When CoSi2 (Fm-3m) is measured, the Sommerfeld coefficient is 3.69 mJ/(mol K²) (low-temperature specific heat).
Task: estimate the r2SCAN+DMFT at 600 K with a fixed double counting, paramagnetic result for fluorite-type CoSi2 [Fm-3m] (double counting: fixed, bands: r2scan, kelvin: 600).
Answer: DMFT bandgap Eg in the PM phase 0.0 eV, DMFT mass enhancement 1.10, DMFT Sommerfeld coefficient per mole of formula units 2.3 mJ/(mol K²), largest dynamically screened local magnetic moment along a single axis in the paramagnetic phase (DMFT) 0.00 μB and largest equal-time local moment along one axis in DMFT 1.24 μB

Experimentally, RhTi (phase not stated) has a band gap of 0 eV (a metal, no gap) and a Sommerfeld coefficient of 4.92 mJ/(mol K²) (low-temperature specific heat).
Q: What does PBEsol+DMFT at 600 K with a fixed double counting, paramagnetic give for tetragonal RhTi?
A: The DMFT bandgap Eg in the PM phase is 0.0 eV, the DMFT mass enhancement is 1.21, the DMFT Sommerfeld coefficient per mole of formula units is 7.8 mJ/(mol K²), the DMFT local moment μ_loc (instantaneous) is 1.59 μB and the DMFT persistent local moment is 0.21 μB.

When PdTe2 (P-3m1) is measured, the band gap is 0 eV (a metal, no gap) and the Sommerfeld coefficient is 6 mJ/(mol K²) (from 0.4 to 3 K, from the normal state's heat capacity, on a single crystal).
Q: What does PBEsol+DMFT at 600 K with a fixed double counting, paramagnetic give for PdTe2 [Pa-3] (double counting: fixed, bands: pbesol, kelvin: 600)?
A: The DMFT bandgap Eg in the PM phase is 0.0 eV, the DMFT mass enhancement is 1.00, the DMFT Sommerfeld coefficient per mole of formula units is 4.5 mJ/(mol K²), the largest dynamically screened local magnetic moment along a single axis in the paramagnetic phase (DMFT) is 0.05 μB and the largest equal-time local moment along one axis in DMFT is 0.79 μB.

Experimentally, CoYGe (Pnma) has a band gap of 0 eV (a metal, no gap) and a Sommerfeld coefficient of 6.6 mJ/(mol K²) (below 10 K, from the specific heat, on a single crystal).
Task: estimate the r2SCAN+DMFT at 600 K with a fixed double counting, paramagnetic result for CoYGe [Pnma] (double counting: fixed, kelvin: 600).
Answer: DMFT bandgap Eg in the PM phase 0.0 eV, DMFT mass enhancement 1.38, DMFT Sommerfeld coefficient per mole of formula units 6.5 mJ/(mol K²), largest dynamically screened local magnetic moment along a single axis in the paramagnetic phase (DMFT) 0.26 μB and largest equal-time local moment along one axis in DMFT 1.45 μB

As measured, RuB2 (Pmmn) has a band gap of 0 eV (orthorhombic layered, puckered boron honeycomb, metallic, no gap) and a Sommerfeld coefficient of 1.65 mJ/(mol K²) (from 0.085 to 3 K, from the heat capacity, on a polycrystal).
Task: estimate the r2SCAN+DMFT at 600 K with a fixed double counting, paramagnetic result for orthorhombic RuB2.
Answer: DMFT bandgap Eg in the PM phase 0.0 eV, DMFT mass enhancement 1.07, DMFT Sommerfeld coefficient per mole of formula units 1.3 mJ/(mol K²), DMFT local moment μ_loc (instantaneous) 1.49 μB and DMFT persistent local moment 0.00 μB

Measurements on RuSr2O4 (K2NiF4-type, I4/mmm) find a Sommerfeld coefficient of 38.99 mJ/(mol K²) (specific heat).
Q: What does PBEsol+DMFT at 600 K with U = 3.8 eV, paramagnetic give for layered perovskite RuSr2O4 [I4/mmm] (u: 3.8, double counting: following, bands: pbesol, kelvin: 600)?
A: The DMFT bandgap Eg in the PM phase is 0.0 eV, the DMFT mass enhancement is 2.00, the DMFT Sommerfeld coefficient per mole of formula units is 19.4 mJ/(mol K²), the largest dynamically screened local magnetic moment along a single axis in the paramagnetic phase (DMFT) is 0.95 μB and the largest equal-time local moment along one axis in DMFT is 1.766 μB.